Simulation summary

## Sc7Si2Te2 (#44)
r2SCAN meta-GGA results
formation energy: -0.9 eV per atom

## Pt2GaSe5F (#11)
r²SCAN+rVV10 results
formation energy: -0.8 eV per atom

## Rb2Hg3Pb2S8 (#2)
PET-MAD-S 1.6 (machine-learned potential) results
formation energy: -0.5 eV per atom

## PtCu3 (Pm-3m)
r2SCAN meta-GGA results
formation energy: -0.2 eV per atom
experiment: formation enthalpy -43.2 kJ/mol

## Ti2Ni7 (#12)
DFT-LDA results
remark: doubtful: it includes the strain energy of another functional's geometry
formation energy: -0.4 eV per atom

## Ba3PdSb2 (#62)
r²SCAN+rVV10 results
formation energy: -1.2 eV per atom

## Ag2ZnGa (Imm2)
r2SCAN meta-GGA results
formation energy: 0.0 eV per atom

## C4H7N3O (#14)
r²SCAN+rVV10 results
formation energy: -0.2 eV per atom

## Nb3Te2 (#139)
r²SCAN+rVV10 results
formation energy: -0.4 eV per atom

## Cs4MgCdGe2 (C2/m)
r2SCAN meta-GGA results
formation energy: -0.2 eV per atom

## YMnIr2Al (I-4m2)
AM05 results
remark: not the ground state
formation energy: -0.5 eV per atom

## Ba2ScGaSnO3 (#129)
r2SCAN meta-GGA results
formation energy: -2.4 eV per atom